Simulation summary

Compound & Space group & System & Method & Result & measured \\
\hline
Sr3Ga3Ge2SbO14 & P321 & +1.5% biaxial strain in the (0001) plane & PBEsol & lowest optical phonon at the zone centre (negative if imaginary) 39.42 cm⁻¹; mean electronic relative permittivity 3.530; long-wavelength refractive index (mean over directions) 1.879; birefringence (extraordinary less ordinary index) 0.014 & - \\
Sr2CoAuP2 & P-6m2 & - & PET-OMat-S (machine-learned potential) & lowest optical phonon at the zone centre (negative if imaginary) 67.78 cm⁻¹ & - \\
AgZnZr$_2$ & P4/mmm, No. 123 & - & PBEsol & lowest optical phonon at the zone centre (negative if imaginary) 104.5 cm⁻¹ & - \\
Pt$_3$Rh & Pm-3m, No. 221 & - & vdW-DF-C09 & lowest optical phonon at the zone centre (negative if imaginary) 132.2 cm⁻¹ & - \\
3R-molybdenum disulfide & R3m, No. 160 & - & LDA & lowest optical phonon at the zone centre (negative if imaginary) 291.4 cm⁻¹ & - \\
V3Mo2 & R-3m & at 6 GPa & PET-OMat-S (machine-learned potential) & lowest optical phonon at the zone centre (negative if imaginary) 203.7 cm⁻¹ & - \\
CaCl$_4$Ge & C2/m, No. 12 & - & vdW-DF2 & lowest optical phonon at the zone centre (negative if imaginary) -59.31 cm⁻¹ & - \\
CaMgO$_6$ScW & Cm, No. 8 & - & PBEsol & lowest optical phonon at the zone centre (negative if imaginary) 120.7 cm⁻¹ & - \\
Al$_5$AsN$_4$ & Imm2, No. 44 & - & PBEsol & lowest optical phonon at the zone centre (negative if imaginary) 115.9 cm⁻¹ & - \\
NiSi$_4$Ti & R-3m, No. 166 & -0.75% [11-20] uniaxial strain & PBEsol & lowest optical phonon at the zone centre (negative if imaginary) 157.0 cm⁻¹ & - \\
beryllium telluride & F-43m, No. 216 & shear strain of +6.75% between the [110] and [001] directions & PBEsol & lowest optical phonon at the zone centre (negative if imaginary) 449.4 cm⁻¹; mean electronic relative permittivity 7.584; long-wavelength refractive index (mean over directions) 2.754 & unstrained BeTe (F-43m): electronic permittivity = 6.9, refractive index = 2.65 (at 589 nm) \\
C$_3$N$_3$Ta$_4$V$_2$ & P3m1, No. 156 & - & PBEsol & lowest optical phonon at the zone centre (negative if imaginary) 62.10 cm⁻¹ & - \\
Li2CaI4 & C2/m & - & r2SCAN & lowest optical phonon at the zone centre (negative if imaginary) 33.27 cm⁻¹; mean electronic relative permittivity 3.248; long-wavelength refractive index (mean over directions) 1.802 & - \\
InOCl & Pmmn & - & r2SCAN+D3(BJ) & lowest optical phonon at the zone centre (negative if imaginary) 82.98 cm⁻¹; mean lattice thermal conductivity at 300 K 7.095 W/(m K); mean lattice thermal conductivity at 300 K with a single isotope of each element 7.187 W/(m K) & - \\
CuNiScSn & F-43m, No. 216 & - & PBEsol & lowest optical phonon at the zone centre (negative if imaginary) 112.8 cm⁻¹; electron-phonon coupling constant λ 0.315; electrons' mean free path at 300 K 6.496 nm & - \\
Zr2RuSi2 & Immm & -0.5% uniaxial strain along [001] & r2SCAN & lowest optical phonon at the zone centre (negative if imaginary) 151.4 cm⁻¹ & - \\
aluminum & P6/mmm, No. 191 & - & SevenNet-0 (machine-learned potential) & lowest optical phonon at the zone centre (negative if imaginary) -65.14 cm⁻¹ & - \\
Ti2Nb4CN5 & P3m1 & - & PET-OMat-S (machine-learned potential) & lowest optical phonon at the zone centre (negative if imaginary) 72.27 cm⁻¹ & - \\
InNiRuSc & F-43m, No. 216 & - & PBEsol & lowest optical phonon at the zone centre (negative if imaginary) 166.3 cm⁻¹; electron-phonon coupling constant λ 0.110; electrons' mean free path at 300 K 18.68 nm & - \\
AlGa$_2$Ge$_2$IrSc$_3$ & Amm2, No. 38 & - & PET-OMAD-S (machine-learned potential) & lowest optical phonon at the zone centre (negative if imaginary) 111.0 cm⁻¹ & - \\
As$_7$BGa$_5$In & R3m, No. 160 & +3% [0001] uniaxial strain, lateral dimensions fixed & r2SCAN & lowest optical phonon at the zone centre (negative if imaginary) 34.68 cm⁻¹ & - \\
Cu2Si & Fm-3m & - & WC & lowest optical phonon at the zone centre (negative if imaginary) 178.2 cm⁻¹ & - \\
GaKS$_4$Sn & I-4, No. 82 & - & r2SCAN & lowest optical phonon at the zone centre (negative if imaginary) 71.92 cm⁻¹; mean electronic relative permittivity 4.405; long-wavelength refractive index (mean over directions) 2.099; birefringence (extraordinary less ordinary index) -0.052 & - \\
IrPt$_4$Sc$_5$ & P4/mmm, No. 123 & - & PBEsol & lowest optical phonon at the zone centre (negative if imaginary) 45.05 cm⁻¹ & - \\